Computed values

[r2SCAN+rVV10 shifted to the HSE06 gap] SnC2O4 (stannous oxalate) (space group C2/c): n(0) = 1.86, high-frequency dielectric constant ε_∞ = 3.45, n(589 nm) = 1.90, Δn (long-wavelength limit) = 0.134, Δn at 589 nm = 0.146, Abbe's number = 25
[v2-sregTM] Nb2MoSe6 (space group C2/m), nanosheet, 2 layers thick: DOS within ~0.2 eV of E_F = 0.295 states/eV per atom
[HSE06] Ca2NiPaO6 (space group C2/m): theoretical minimum vertical gap between the valence and conduction bands = 2.43 eV, theoretical band-gap energy (incl. SOC) = 2.34 eV
[r2SCAN+U] NaSr3MoO6 (space group C2/c): E_above_hull = 0.0 meV per atom, density ρ = 5.03 g/cm³
[r2SCAN] CuSO4·H2O (space group P-1): volume per atom = 9.8 Å³ per atom [experiment: volume = 9.69 Å³/atom (100 K, diffraction)]
[r2SCAN] CaPdPtGe2(101) surface (space group P4/nmm), terminated by PdGe over PtGe and, on the other side, terminated by 2 Ca over PdGe: average surface energy = 1.04 J m⁻², half the trace of the mean surface stress tensor (tensile positive) = 0.9 N/m
[r2SCAN+rVV10] KCd4AsP2 (space group R-3m): E_above_hull = 0.0 meV per atom, crystal binding energy relative to isolated atoms = 2.36 eV/atom, density ρ = 5.26 g/cm³
[r2SCAN] Zn3P2S8 (space group P-4n2), (210) surface (remark: may be polar): surface energy per unit area = 0.42 J m⁻²